Formula; Space group; Theory; E_f [eV/atom]; experimental value
tetragonal Rh5BeGa4; #123; r2SCAN; -0.73; -
orthorhombic BaCuAs2; #42; r2SCAN; -0.70; -
rhombohedral Hf4TeS3H4Br4; #160; RPA@r²SCAN; -1.28; -
orthorhombic YGa; #63; r2SCAN; -0.76; formation enthalpy -140 kJ/mol (powder, high-temperature direct synthesis calorimetry)